Simulation summary

GeSiC2 (space group P-6m2) (+1.5% uniaxial strain along [1-100]) was studied in r2SCAN+D3(BJ), where its mean atomic volume equals 15.1 Å³ per atom.
Ca(OH)2 (calcium hydroxide) (space group P-3m1) was studied in revPBE+D3, where its mean atomic volume equals 10.6 Å³ per atom. As measured, Ca(OH)2 (P-3m1) has a volume of 10.97 Å³/atom (298 K, diffraction).
Within HSE06, TiNiAl6 (space group C2) (-2.4% uniaxial strain along [100]) is found to have a mean atomic volume of 14.7 Å³ per atom.
Within r²SCAN, CuIn5S8 (space group P-42m) is found to have a mean atomic volume of 24.9 Å³ per atom.
Zr5FeZn2 (space group Pbam) was studied in r²SCAN, where its mean atomic volume equals 19.5 Å³ per atom.
Within PBE0+SOC, LiInTe2 (lithium indium telluride) (space group P-3m1) (at 4 GPa) is found to have a mean atomic volume of 24.6 Å³ per atom.
Within rVV10, InGa5Se5S (space group Cm) (at 4 GPa) is found to have a mean atomic volume of 23.5 Å³ per atom.
Within PBEsol, BeAu2SiSe4 (space group I-42m) is found to have a mean atomic volume of 21.7 Å³ per atom.
Within r²SCAN, KMgCuSe2 (space group P2/c) is found to have a mean atomic volume of 26.4 Å³ per atom.
Within r²SCAN, Ca6Mg2O (space group Fm-3m) is found to have a mean atomic volume of 29.8 Å³ per atom.
RbZn2Br5 (space group C2) was studied in r²SCAN, where its mean atomic volume equals 32.9 Å³ per atom.
Within rVV10, VHfS4 (space group P-6m2) is found to have a mean atomic volume of 20.3 Å³ per atom.
Within PBEsol, Ba3LaC4 (space group I4/mmm) is found to have a mean atomic volume of 22.2 Å³ per atom.
Within PET-MAD-S 1.6 (machine-learned potential), ZnSc2GeN4 (space group I-4) is found to have a mean atomic volume of 12.8 Å³ per atom.
NaBiCd2O4 (space group I-4m2) was studied in r²SCAN, where its mean atomic volume equals 13.6 Å³ per atom.
Within r2SCAN+U, CeNb2VO8 (space group Cmmm) is found to have a mean atomic volume of 12.5 Å³ per atom.